With r2SCAN, we obtain for CdTi3N [Pm-3m] a largest atomic moment of 0.25 μB, a magnetisation of 0.00 T, a size of the spin polarisation at Fermi level of 0.0 % and a lead of parallel spins over the best other order of -4.9 meV per magnetic atom.

Calculations on TcNaCs2Br6 [Fm-3m] with r2SCAN+rVV10 (remark: the magnetic order is undecided) yield a largest atomic moment of 1.51 μB, a magnetisation of 0.07 T and a lead of parallel spins over the best other order of 1 meV per magnetic atom.

Calculations on Mn2MgCa2P2O2 [I4/mmm] with r2SCAN yield a largest atomic moment of 3.64 μB, a magnetisation of 0.00 T and a lead of parallel spins over the best other order of -557.1 meV per magnetic atom.

Calculations on NaVO5P [Cmme] with r2SCAN yield a largest atomic moment of 0.69 μB, a magnetisation of 0.00 T and a lead of parallel spins over the best other order of -1 meV per magnetic atom.

Calculations on Fe4MnCrAs2 [Amm2] with r2SCAN yield a largest atomic moment of 3.77 μB, a magnetisation of 0.00 T, a size of the spin polarisation at Fermi level of 0.0 % and a lead of parallel spins over the best other order of -69.4 meV per magnetic atom.

With r2SCAN+U, we obtain for TcUK2O6 [Fm-3m] a largest atomic moment of 1.58 μB, a magnetisation of 0.00 T and a lead of parallel spins over the best other order of -46 meV per magnetic atom.

With r2SCAN+U, we obtain for CoF3 [I4_1/a] a largest atomic moment of 3.11 μB, a magnetisation of 0.00 T and a lead of parallel spins over the best other order of -95.3 meV per magnetic atom. In the lab, CoF3 (R-3c) shows an ordered moment of 4.4 μB (for Co, 4.2 K).

With r2SCAN, we obtain for Co2Y3N3 [I4/mmm] (remark: the magnetic order is undecided) a largest atomic moment of 1.48 μB, a magnetisation of 0.00 T, a size of the spin polarisation at Fermi level of 0.0 % and a lead of parallel spins over the best other order of -1 meV per magnetic atom.

With r2SCAN+U, we obtain for V2LiO5 [Cm] (remark: the magnetic order is undecided) a largest atomic moment of 0.63 μB, a magnetisation of 0.13 T and a lead of parallel spins over the best other order of 0.0 meV per magnetic atom.

Calculations on Tc2MnO8 [C2/c] with r2SCAN yield a largest atomic moment of 4.02 μB, a magnetisation of 0.00 T and a lead of parallel spins over the best other order of -12 meV per magnetic atom.

With r2SCAN+U+rVV10, we obtain for CrPdKF6 [F-43m] a largest atomic moment of 2.47 μB, a magnetisation of 0.44 T and a lead of parallel spins over the best other order of 24 meV per magnetic atom.

Calculations on CuCl2 [C2/c] with r2SCAN+rVV10 yield a largest atomic moment of 0.58 μB, a magnetisation of 0.00 T and a lead of parallel spins over the best other order of -4 meV per magnetic atom. When CuCl2 (monoclinic layered, C2/m) is measured, the ordered moment is 0.5 μB (for Cu, 2 K, neutron powder diffraction).

With PBE, we obtain for Fe2MgO4 [R3m] a largest atomic moment of 3.60 μB, a magnetisation of 0.00 T, a size of the spin polarisation at Fermi level of 0.0 % and a lead of parallel spins over the best other order of -67 meV per magnetic atom. Measurements on Fe2MgO4 (spinel, Fd-3m) find an ordered moment of 3.89 μB (for Fe, Fe3+ on tetrahedral A site, 14 mol% Mg on A sites, neutron diffraction) and a saturation magnetisation of 0.14 T.

Calculations on GdBrF2 [R-3m] with r2SCAN+rVV10 yield a largest atomic moment of 6.88 μB, a magnetisation of 1.13 T and a lead of parallel spins over the best other order of 0.0 meV per magnetic atom.

Calculations on MnBiO3 [Cc] with r2SCAN+U+rVV10 yield a largest atomic moment of 3.47 μB, a magnetisation of 0.76 T, a size of the spin polarisation at Fermi level of 100 % and a lead of parallel spins over the best other order of 63.2 meV per magnetic atom. In experiments on MnBiO3 (monoclinic distorted perovskite, C2/c), the saturation moment per atom is 0.784 μB (magnetization). In experiments on MnBiO3 (monoclinic perovskite, C2), the ordered moment is 3.2 μB (for Mn, 20 K, neutron powder diffraction).

Calculations on ReCo3O6 [P-1] with r2SCAN+U yield a largest atomic moment of 2.58 μB, a magnetisation of 0.00 T and a lead of parallel spins over the best other order of -1 meV per magnetic atom.